First-principles data

[r2SCAN meta-GGA] monoclinic MgGa2GeO6 [C2/c]: phonon contribution to the entropy (T = 50 K) = 10 J/(mol K), phonon contribution to the entropy (T = 100 K) = 42 J/(mol K), phonon contribution to the entropy (T = 200 K) = 116 J/(mol K), phonon contribution to the entropy (T = 298 K) = 181 J/(mol K), phonon contribution to the entropy (T = 600 K) = 327 J/(mol K), phonon contribution to the entropy (T = 1000 K) = 447 J/(mol K)
[PBEsol+DMFT] monoclinic LuSc3Ti2Co6 [Cm]: Sommerfeld coefficient γ = 39.53 mJ/(mol K²)
[r2SCAN+rVV10, harmonic, at constant volume] rhombohedral B4CN4 [R-3c]: Cv (r2SCAN, harmonic, T = 298 K) = 86.4 J/(mol K)
[r2SCAN meta-GGA] monoclinic U4Pd11Ga20 [C2/m]: E_hull = 10 meV atom⁻¹, cohesive energy = 4.11 eV/atom, D(EF) = 0.38 per eV per atom, bare electronic specific heat coefficient γ = 31.5 mJ/(mol K²), mass per unit volume = 9.74 g/cm3, formation energy with SOC = -0.565 eV/atom
[r2SCAN+rVV10] monoclinic Ba6HgTe3I2 [C2/m]: E_hull = 23 meV atom⁻¹, cohesive energy = 3.73 eV/atom, D(EF) = 0.37 per eV per atom, bare electronic specific heat coefficient γ = 10.4 mJ/(mol K²), mass per unit volume = 5.35 g/cm3, formation energy with SOC = -1.689 eV/atom
[PBEsol+DMFT] RuPtP [F-43m]: Sommerfeld coefficient γ = 2.601 mJ/(mol K²)
[PBEsol+DMFT] hexagonal YRh3B2 [P6/mmm]: Sommerfeld coefficient γ = 5.700 mJ/(mol K²)
[r2SCAN meta-GGA] tetragonal NbRh3In2 [P4/mmm]: E_hull = 43 meV atom⁻¹, cohesive energy = 5.08 eV/atom, D(EF) = 0.51 per eV per atom, bare electronic specific heat coefficient γ = 7.20 mJ/(mol K²), mass per unit volume = 10.78 g/cm3
[DFT (PBEsol)] zinc-blende GaN [F-43m]: average linear thermal expansion coefficient at 300 K = 3.869 ppm/°C, thermodynamic Grüneisen parameter γth at 300 K = 0.843, Cp at 300 K = 35.60 J/(mol K), third-law entropy at 298.15 K = 32.90 J/(mol K) [expt.: GaN (P63mc): heat capacity = 35.4 J/(mol K) (single crystal, 298 K, DSC), standard entropy = 36.4 J/(mol K) (at 298 K, by low-temperature heat-capacity calorimetry); GaN (hexagonal, P63mc): linear thermal expansion coefficient = 5.59 10⁻⁶/K (used for in-plane mismatch)]
[PBEsol+DMFT] orthorhombic nickel digermanide (NiGe2) [Pnnm]: Sommerfeld coefficient γ = 2.835 mJ/(mol K²)
[r2SCAN meta-GGA] cubic Ag3Ga8 [Pm-3m]: E_hull = 90 meV atom⁻¹, cohesive energy = 2.76 eV/atom, D(EF) = 0.32 per eV per atom, bare electronic specific heat coefficient γ = 8.2 mJ/(mol K²), mass per unit volume = 6.95 g/cm3
[r2SCAN, harmonic] hexagonal LaPt3Be2 [P6/mmm]: upper-to-lower edge frequency ratio of the lowest phonon band gap (r2SCAN, 1 if no gap) = 1.74, E_ZPE (r2SCAN) = 39.6 meV atom⁻¹, vib. entropy (298 K, r2SCAN) = 197.4 J/(mol K)
[r2SCAN meta-GGA] tetragonal LaMg3In4 [P4/mmm]: E_hull = 51 meV atom⁻¹, cohesive energy = 2.64 eV/atom, D(EF) = 0.33 per eV per atom, bare electronic specific heat coefficient γ = 6.32 mJ/(mol K²), mass per unit volume = 5.63 g/cm3
[PET-OMat, harmonic, at constant volume, on a structure that the potential relaxed and DFT didn't] tetragonal SrTiCu [I4/mmm]: lattice specific heat Cv at 298 K (harmonic phonons, ML potential) = 71.4 J/(mol K)
[PBEsol+DMFT] tetragonal VPt [P4/nmm]: Sommerfeld coefficient γ = 4.760 mJ/(mol K²)
[PBEsol+DMFT] tetragonal Sc2RuNi [P4/mmm]: Sommerfeld coefficient γ = 3.692 mJ/(mol K²)
[r2SCAN meta-GGA] tetragonal Cs2AsOF5 [I4mm]: Cv(50 K) = 73.8 J/(mol K), Cv(100 K) = 109.8 J/(mol K), Cv(200 K) = 160.2 J/(mol K), Cv(298 K) = 186.3 J/(mol K), Cv(600 K) = 212.4 J/(mol K), Cv(1000 K) = 219.6 J/(mol K)
[PBEsol+DMFT] YMo2B6 [P6/mmm]: Sommerfeld coefficient γ = 12.960 mJ/(mol K²)
[r2SCAN+rVV10, harmonic] orthorhombic terbium diantimonide (TbSb2) [Cmce]: maximum phonon wavenumber at the r2SCAN level = 182 cm-1, vib. entropy (298 K, r2SCAN) = 130.5 J/(mol K), frequency of the leading phonon instability in r²SCAN (negative, 0 if no mode is unstable) = 0 cm-1, square root of the one-axis MSD of antimony atoms at 0 K calculated with the r²SCAN functional = 0.0379 Å, Sb phonon band center from r2SCAN = 110 cm-1, average force constant of the Sb atoms from the r2SCAN meta-GGA = 95 N/m
[r2SCAN+rVV10] C7H3N2NaO6 [P3121]: phonon contribution to the entropy (T = 50 K) = 34 J/(mol K), phonon contribution to the entropy (T = 100 K) = 89 J/(mol K), phonon contribution to the entropy (T = 200 K) = 184 J/(mol K), phonon contribution to the entropy (T = 298 K) = 264 J/(mol K), phonon contribution to the entropy (T = 600 K) = 462 J/(mol K), phonon contribution to the entropy (T = 1000 K) = 652 J/(mol K)
[r2SCAN meta-GGA] Cu3Al with Co on 5 of 18 Cu sites and Sn on 2 of 6 Al sites (remark: it fails the test of stability): volumetric change from elements to compound = -6.38 %, formation energy relative to the pure elements = -0.0674 eV/atom, energy relative to competing phases = 0.12 eV/atom
[r2SCAN meta-GGA] rhombohedral Cs2LiAl3F12 [R-3m]: phonon contribution to the entropy (T = 50 K) = 50 J/(mol K), phonon contribution to the entropy (T = 100 K) = 131 J/(mol K), phonon contribution to the entropy (T = 200 K) = 290 J/(mol K), phonon contribution to the entropy (T = 298 K) = 421 J/(mol K), phonon contribution to the entropy (T = 600 K) = 697 J/(mol K), phonon contribution to the entropy (T = 1000 K) = 916 J/(mol K)
[PBEsol+DMFT] tetragonal V5RhPt4 [P4/mmm]: Sommerfeld coefficient γ = 25.78 mJ/(mol K²)
[r2SCAN+rVV10] Na2AuSb2 [C2/m]: E_hull = 18 meV atom⁻¹, cohesive energy = 2.73 eV/atom, D(EF) = 0.30 per eV per atom, bare electronic specific heat coefficient γ = 3.50 mJ/(mol K²), mass per unit volume = 6.27 g/cm3, formation energy with SOC = -0.400 eV/atom